Computed values

Compound, Space group, System, Method, Remark, Result, measured
CaPtTeO6, P312, electrons, r2SCAN+SOC, -, highest power factor over relaxation time (300 K) 13 ×10¹⁰ W/(m K² s); highest power factor over relaxation time (600 K) 26 ×10¹⁰ W/(m K² s); highest power factor over relaxation time (900 K) 30 ×10¹⁰ W/(m K² s), -
CuKC2N2, #166, -, HSE, doubtful: two programs disagree under PBEsol, volume 25 Å³ per atom, -
K2Ag2SnSe4, P2/c, -, r2SCAN+rVV10, -, bulk modulus 28 GPa, -
Ru3Pt5, P4/mmm, -, r²SCAN, -, reflectance (450 nm) 73 %; reflectance (550 nm) 74 %; reflectance (633 nm) 76 %; reflectance (650 nm) 77 %, -
GaAl3S3Se3, #146, -, GGA-PBEsol, -, bulk modulus 88 GPa, -
a-Zr0.45Hf0.36Mg0.19O1.81, -, -, r2SCAN+rVV10, a learned potential made the glass, density 6.73 g/cm³, -
a-Ge47Se28Te25, -, -, r2SCAN+rVV10, a learned potential made the glass; its conductivities tend to be high, Cahill-Pohl minimum thermal conductivity at 300 K 0.33 W/(m K); Cahill-Pohl minimum thermal conductivity at high temperature 0.34 W/(m K); longitudinal speed of sound 2.67 km/s; transverse speed of sound 1.48 km/s, -
C24H24Cu2N6O12, P-1, -, r2SCAN+rVV10, -, "electrons per atom (filled shells, N 2p) 2.9; band centre from the valence band top (filled shells, N 2p) -5.69 eV; electrons per atom (filled shells, H 1s) 0.6; band centre from the valence band top (filled shells, H 1s) -6.12 eV; electrons per atom (filled shells, Cu 3d) 9.2; band centre from the valence band top (filled shells, Cu 3d) -1.96 eV", -
GaMg3Ba2, #166, -, r²SCAN, -, quadrupole coupling size (Mg) 1.71 MHz; highest NQR line (Mg) 0.503 MHz; field gradient Vzz (Ga) 4.74 ×10²¹ V/m²; field gradient's asymmetry (Ga) 0.00; quadrupole coupling size (Ga) 19.6 MHz; highest NQR line (Ga) 9.80 MHz, -
Ga5CuS8, #5, -, r²SCAN, -, elastic constant (C46) 0.2 GPa, -
Pu3InLi3S8, #166, -, r²SCAN, -, site moments (Pu) 4.50 μB, -
Rh5Mg2SiB2, #127, -, r²SCAN, -, mean interband ε2 from 800 to 2500 nm 32, -
Nb3LaO9, #5, -, r²SCAN, -, mean Bader basin volume (La) 17.1 Å³; mean Bader basin volume (Nb) 9.1 Å³; mean Bader basin volume (O) 14.9 Å³, -
Hf2NbTa3C6, #156, -, GGA-PBEsol, -, resistivity at 300 K 22 μΩ cm, -
rhombohedral zinc germanate, -, -, r²SCAN, -, volume 13 Å³ per atom, volume = 13.41 Å³/atom (diffraction)
Ni7La2, #166, -, GGA-PBEsol, -, volume 14 Å³ per atom, Ni7La2 (P63/mmc): volume = 15.21 Å³/atom (diffraction)